Simulation summary

Calculations on Pu2VO6 (P4/nmm) with DFT-r2SCAN yield a calculated band gap of 0.00 eV.

Calculations on xenotime YPO4 (I41/amd) with DFT-PBEsol yield a mean linear thermal expansion at 300 K in the full quasi-harmonic approximation by PBEsol of 4.5 10⁻⁶/K and a share of the positive part of the expansion at 300 K that modes with a negative Grüneisen parameter cancel, by PBEsol of 13 %. In the lab, it shows a linear thermal expansion coefficient of 5.4 10⁻⁶/K (xenotime, high-temperature XRD).

Calculations on CaGdTi3N5 (R3m) with DFT-r2SCAN yield a density of 6.07 g/cm³, an energy above competing phases of 74 meV/atom, a cohesive energy of 6.13 eV/atom and a states at Fermi level of 0.30 per eV per atom.

Calculations on TiNbC2 (P-3m1) with DFT-PBEsol (remark: without LO-TO splitting) yield a highest zone-center phonon of 661 cm-1.

With DFT-PBE, we obtain for RbLiZnS2 (I-4m2) a density of 3.31 g/cm³, an energy above competing phases of -35 meV/atom and a cohesive energy of 3.07 eV/atom.

Calculations on AlB2-type tantalum diboride (P6/mmm) with DFT-PBEsol yield a lattice constant a of 3.088 Å, a lattice constant c of 3.288 Å, a density of 12.39 g/cm³, a mean distance to the nearest neighbour of 1.997 Å, a shortest distance from B to its first shell of neighbours of 1.783 Å and a longest distance from B to its first shell of neighbours of 1.783 Å. Experimentally, it has a = 3.087, c = 3.247 Å (AlB2-type hexagonal, ceramic, X-ray diffraction) and a density of 12.54 g/cm³ (hexagonal, theoretical density).

Calculations on M-type lutetium orthotantalate with the Bethe-Salpeter equation (on r2SCAN's bands) yield a total oscillator strength of the first bright exciton of 0.60 per nm³, a height of the lowest singlet exciton above the lowest triplet of 112.1 meV, a binding energy of the lowest singlet exciton by the Bethe-Salpeter equation of 0.954 eV and a height of the first bright exciton above the lowest singlet of 459 meV.

Calculations on Eu2NiWO6 (I4/m) with DFT-r2SCAN yield a density of 8.85 g/cm³, an energy above competing phases of 34 meV/atom and a cohesive energy of 6.02 eV/atom.

Calculations on UO2F2 (R-3m) with r2SCAN+rVV10 yield a density of 6.67 g/cm³, an energy above competing phases of -97 meV/atom and a cohesive energy of 6.16 eV/atom. As measured, UO2F2 (R-3m) has a density of 6.37 g/cm³ (computed from X-ray data).

With EAM (force field), we obtain for Cu2Al3 (P-3m1) (-2% (0001) biaxial strain) a volume of 13.5 Å³/atom.

With r2SCAN with independent particles and HSE06's gap, where absorption reaches 1 per μm, we obtain for Ba3Zr2O7 (I4/mmm) (remark: by direct transitions alone, 0.50 eV above the indirect gap) a photon energy at which absorption reaches 1 per μm of 5.19 eV.

With DFT-r2SCAN, we obtain for 2H-carborundum (P = 4 GPa) a volume of 10.1 Å³/atom. Experiment gives SiC (P63mc) at ambient pressure a volume of 10.34 Å³/atom (diffraction).

Calculations on ScRhZn2 (Fm-3m) with DFT-r2SCAN yield a density of 7.67 g/cm³, an energy above competing phases of 147 meV/atom, a cohesive energy of 3.63 eV/atom and a states at Fermi level of 0.70 per eV per atom.

Calculations on ordered Na0.2Li0.8F (C2/m) with DFT-PBE yield a calculated band gap of 7.72 eV.

Calculations on GaCu2 (I4/mmm) with DFT-PBEsol yield a lowest optical phonon at the zone centre (negative if imaginary) of 168.9 cm⁻¹.

With DFT-r2SCAN, we obtain for Cs2PaTaO6 (Fm-3m) a density of 8.27 g/cm³, an energy above competing phases of 89 meV/atom and a cohesive energy of 6.26 eV/atom.

With DFT-HSE06, we obtain for B2As (C2/m) a calculated band gap of 2.35 eV.

Calculations on LuPaIr2 (P2_1/c) with DFT-r2SCAN yield a density of 16.07 g/cm³, an energy above competing phases of -16 meV/atom, a cohesive energy of 7.25 eV/atom and a states at Fermi level of 0.77 per eV per atom.

With GLLB-SC, we obtain for rock-salt strontium monosulfide (Fm-3m) (+1.2% (001) biaxial strain) a calculated band gap of 4.89 eV. As measured, unstrained SrS (rock salt, Fm-3m) has a band gap of 4.3 eV (indirect).

Calculations on Hf2ZrO6 (P-3m1) with MACE-MPA-0 (machine-learned potential) yield a formation energy of -3.59 eV/atom.

Calculations on TiTa2C3 (I4/mmm) with RPBE yield a density of states within about 0.2 eV of the Fermi level of 0.324 states/eV per atom.

With DFT-PBEsol, we obtain for Ti3Ni15Ru5P6 (Cm) a formation energy of -0.58 eV/atom.

With PBEsol with the coupling to phonons, we obtain for IrPtP (F-43m) a Sommerfeld coefficient γ of 9.82 mJ/(mol K²).

With DFT-PBEsol, we obtain for Sc2YAlN4 (Cm) a calculated smallest direct gap of 1.247 eV.